Experimental results

As measured, NdCo2Ge2 (I4/mmm, of the Nd moments, by magnetisation, resistivity and heat capacity, on a single crystal, for Nd) is found to have a Néel temperature of 28 K.